First-principles data

* In2Ga2Sn [C2/m, #12]: DFT (r2SCAN) average In Bader charge 0.14 e, average Ga Bader charge -0.07 e, average Sn Bader charge -0.12 e
* paramontroseite VO2: r2SCAN+U V/N 10.7 Å³/atom; vs measured: volume 11.21 Å³/atom (diffraction)
* MgPd/a-SiO2 interface: r2SCAN with HSE06 band edges (remark: a learned potential made the glass; doubtful) p-type Schottky barrier height 5.73 eV
* ordered Hf0.8Zr0.2Rh [P4/mmm, #123]: DFT (r2SCAN) reflectance at a wavelength of 450 nm 32 %, reflectance at a wavelength of 550 nm 38 %, reflectance at a wavelength of 633 nm 55 %, reflectance at a wavelength of 650 nm 56 %